Computed values

Compound & Space group & Case & Theory & Remark & Result & lab value \\
\hline
USiO4 & I4_1/a, no. 88 & - & DFT-r2SCAN & doubtful: it includes the strain energy of another functional's geometry & heat of formation -3.33 eV/atom & USiO4 (I41/amd): formation enthalpy -1970 kJ/mol (powder, 298 K, oxide melt solution calorimetry) \\
N2O4 & P-1, no. 2 & holes & r2SCAN + spin-orbit coupling & - & absolute Seebeck coefficient S(T = 300 K) at doping level N = 1e+18 cm⁻³ 698 uV/K; absolute Seebeck coefficient S(T = 300 K) at doping level N = 1e+19 cm⁻³ 500 uV/K; absolute Seebeck coefficient S(T = 300 K) at doping level N = 1e+20 cm⁻³ 303 uV/K; absolute Seebeck coefficient S(T = 300 K) at doping level N = 1e+21 cm⁻³ 117 uV/K & - \\